- YRhZn11 [C2/m]: r2SCAN energy above hull 32 meV/atom, cohesive energy 2.27 eV/atom, states at Fermi level 0.32 per eV per atom, unenhanced Sommerfeld coefficient 10.0 mJ/(mol K²), density 7.68 g/cm³
- Al9Ru2Y3 [Immm]: r2SCAN energy above hull 62 meV/atom, cohesive energy 4.70 eV/atom, states at Fermi level 0.45 per eV per atom, unenhanced Sommerfeld coefficient 14.8 mJ/(mol K²), density 4.63 g/cm³
- amorphous Al66Zr34 oxide: r2SCAN+rVV10 (remark: a learned potential made the glass) vibrational entropy at 300 K 1.80 k_B per atom, zero-point energy 82.8 meV/atom
- Ca2Ge2NiRu [P-4m2]: PBEsol+DMFT electronic heat capacity coefficient γ 9.384 mJ/(mol K²)
- MnP3Si3 [P21]: r2SCAN energy above hull 83 meV/atom, cohesive energy 4.10 eV/atom, states at Fermi level 0.21 per eV per atom, unenhanced Sommerfeld coefficient 3.36 mJ/(mol K²), density 3.36 g/cm³
- B31 nickel monosilicide (NiSi): PBEsol+DMFT electronic heat capacity coefficient γ 1.174 mJ/(mol K²) [experiment: Sommerfeld coefficient 1.73 mJ/(mol K²)]
- O3Pd4S [I-42m]: PBEsol+DMFT electronic heat capacity coefficient γ 2.696 mJ/(mol K²)
- AlB12C2 [Cm]: r2SCAN vibrational entropy (50 K) 0 J/(mol K), vibrational entropy (100 K) 8 J/(mol K), vibrational entropy (200 K) 40 J/(mol K), vibrational entropy (298 K) 92 J/(mol K), vibrational entropy (600 K) 258 J/(mol K), vibrational entropy (1000 K) 422 J/(mol K)
- CuScSi [P63/mmc]: r2SCAN energy above hull 40 meV/atom, cohesive energy 4.85 eV/atom, states at Fermi level 0.39 per eV per atom, unenhanced Sommerfeld coefficient 2.79 mJ/(mol K²), density 4.76 g/cm³ [experiment: CuScSi (TiNiSi type, Pnma): density 4.81 g/cm³ (X-ray density, X-ray diffraction)]
- Ba4BiSe2 [I41/amd]: r2SCAN+rVV10 energy above hull 104 meV/atom, cohesive energy 4.11 eV/atom, states at Fermi level 0.42 per eV per atom, unenhanced Sommerfeld coefficient 6.93 mJ/(mol K²), density 5.21 g/cm³, formation energy with spin-orbit coupling -1.698 eV/atom
- ScSi2Ti [Amm2]: r2SCAN energy above hull 53 meV/atom, cohesive energy 5.29 eV/atom, states at Fermi level 0.43 per eV per atom, unenhanced Sommerfeld coefficient 4.08 mJ/(mol K²), density 3.78 g/cm³
- Y8ZnTe4S3 [R-3m]: r2SCAN+rVV10 energy above hull 34 meV/atom, cohesive energy 5.18 eV/atom, states at Fermi level 0.55 per eV per atom, unenhanced Sommerfeld coefficient 20.8 mJ/(mol K²), density 5.66 g/cm³, formation energy with spin-orbit coupling -1.698 eV/atom
- Au13Ga5 [Pm]: r2SCAN energy above hull 59 meV/atom, cohesive energy 3.33 eV/atom, states at Fermi level 0.23 per eV per atom, unenhanced Sommerfeld coefficient 9.9 mJ/(mol K²), density 15.76 g/cm³, formation energy with spin-orbit coupling -0.073 eV/atom
- Ga2Pt2Rh (0001) surface [P-3m1], 10.4 Å film: PBEsol+DMFT electronic heat capacity coefficient γ 4.480 mJ/(mol K²)
- C3H10Mn2N2Se2 [Cmc21]: r2SCAN+rVV10 isochoric heat capacity (50 K) 63 J/(mol K), isochoric heat capacity (100 K) 118 J/(mol K), isochoric heat capacity (200 K) 169 J/(mol K), isochoric heat capacity (298 K) 205 J/(mol K), isochoric heat capacity (600 K) 296 J/(mol K), isochoric heat capacity (1000 K) 365 J/(mol K)
- CRu3Zr [Pm-3m]: PBEsol+DMFT electronic heat capacity coefficient γ 4.490 mJ/(mol K²)
- Ca2GeRh4Sb3 [P-4m2]: r2SCAN energy above hull 57 meV/atom, cohesive energy 4.49 eV/atom, states at Fermi level 0.46 per eV per atom, unenhanced Sommerfeld coefficient 10.9 mJ/(mol K²), density 7.60 g/cm³, formation energy with spin-orbit coupling -0.740 eV/atom
- Hf2S4Se2V [C2/m], atomically thin sheet, 1 layer: PBEsol+DMFT electronic heat capacity coefficient γ 40.707 mJ/(mol K²)
- IrB (iridium monoboride) [Cmcm]: r2SCAN energy above hull 0.0 meV/atom, cohesive energy 6.92 eV/atom, states at Fermi level 0.11 per eV per atom, unenhanced Sommerfeld coefficient 0.50 mJ/(mol K²), density 14.66 g/cm³, formation energy with spin-orbit coupling -0.232 eV/atom
- Ba2Sb3Zn2 [C2/m]: r2SCAN+rVV10, quasi-harmonic to first order, at constant pressure, with the electrons' part, if any heat capacity at constant pressure at 300 K by r2SCAN 174.3 J/(mol K)
- CuScSe4Zr [Imma]: r2SCAN isochoric heat capacity (50 K) 56.7 J/(mol K), isochoric heat capacity (100 K) 118.3 J/(mol K), isochoric heat capacity (200 K) 156.8 J/(mol K), isochoric heat capacity (298 K) 165.9 J/(mol K), isochoric heat capacity (600 K) 172.2 J/(mol K), isochoric heat capacity (1000 K) 173.6 J/(mol K)
- B2CaCo2N (100) surface [I4/mmm], 3.4 Å film: PBEsol+DMFT electronic heat capacity coefficient γ 40.434 mJ/(mol K²)
- AgAs2Pd7 [I4/mmm]: r2SCAN energy above hull 30 meV/atom, cohesive energy 4.01 eV/atom, states at Fermi level 0.45 per eV per atom, unenhanced Sommerfeld coefficient 10.6 mJ/(mol K²), density 10.27 g/cm³
- melt-quenched amorphous Ta0.94Hf0.06O2.47: r2SCAN+rVV10 (remark: a learned potential made the glass) vibrational entropy at 300 K 2.43 k_B per atom, zero-point energy 71.8 meV/atom
- InMnS4Sc [Imma]: r2SCAN vibrational entropy (50 K) 21.0 J/(mol K), vibrational entropy (100 K) 67.2 J/(mol K), vibrational entropy (200 K) 151.9 J/(mol K), vibrational entropy (298 K) 212.8 J/(mol K), vibrational entropy (600 K) 329.0 J/(mol K), vibrational entropy (1000 K) 417.2 J/(mol K)
- AlB4Ti [P6/mmm], +3% biaxial strain in the (11-20) plane: PBEsol+DMFT electronic heat capacity coefficient γ 3.228 mJ/(mol K²)
- AsBa2GeSb [P21/m]: r2SCAN+rVV10 energy above hull 70 meV/atom, cohesive energy 3.85 eV/atom, states at Fermi level 0.11 per eV per atom, unenhanced Sommerfeld coefficient 1.25 mJ/(mol K²), density 5.08 g/cm³, formation energy with spin-orbit coupling -0.979 eV/atom
- Ge4HfNi4Zr2 [Immm], +1% uniaxial strain along [100]: PBEsol+DMFT electronic heat capacity coefficient γ 11.20 mJ/(mol K²)
- CuInSr2 [Amm2]: r2SCAN energy above hull 91 meV/atom, cohesive energy 2.71 eV/atom, states at Fermi level 0.78 per eV per atom, unenhanced Sommerfeld coefficient 7.32 mJ/(mol K²), density 4.48 g/cm³
- In2Sn5 [R-3m]: r2SCAN energy above hull 179 meV/atom, cohesive energy 2.84 eV/atom, states at Fermi level 0.52 per eV per atom, unenhanced Sommerfeld coefficient 8.47 mJ/(mol K²), density 7.23 g/cm³, formation energy with spin-orbit coupling 0.182 eV/atom
- SeSnY [I4/mmm]: r2SCAN+rVV10 energy above hull 40 meV/atom, cohesive energy 4.92 eV/atom, states at Fermi level 0.38 per eV per atom, unenhanced Sommerfeld coefficient 2.70 mJ/(mol K²), density 6.32 g/cm³, formation energy with spin-orbit coupling -1.412 eV/atom
- PdSrTe [P-6m2]: r2SCAN+rVV10 energy above hull 83 meV/atom, cohesive energy 4.24 eV/atom, states at Fermi level 0.11 per eV per atom, unenhanced Sommerfeld coefficient 0.78 mJ/(mol K²), density 6.76 g/cm³, formation energy with spin-orbit coupling -1.267 eV/atom